DFT results

crystal; space group; method; distance to the convex hull [meV per atom]; cohesive energy (E_coh) [eV atom⁻¹]; ρ [g/cc]; SOC-corrected formation energy [eV atom⁻¹]; expt.
NaK₂IBr₆; P1̄; r2SCAN+rVV10; 66; 2.46; 3.61; -1.128; -
PuCsTe₂; R3̄m; r2SCAN+rVV10; 0.0; 3.84; 6.42; -1.443; -
PaCdBa₂S₅; Cmc2₁; r2SCAN+rVV10; 17; 5.06; 5.35; -1.947; -
M-YTaO4; C2/c; r2SCAN; 0.0; 7.47; 7.54; -3.557; "formation enthalpy -2067 kJ/mol, or -3.571 eV/atom (powder, 298 K, oxide melt solution calorimetry); YTaO4 (phase not stated): density 7.5 g/cm³ (Nb-activated phosphor)"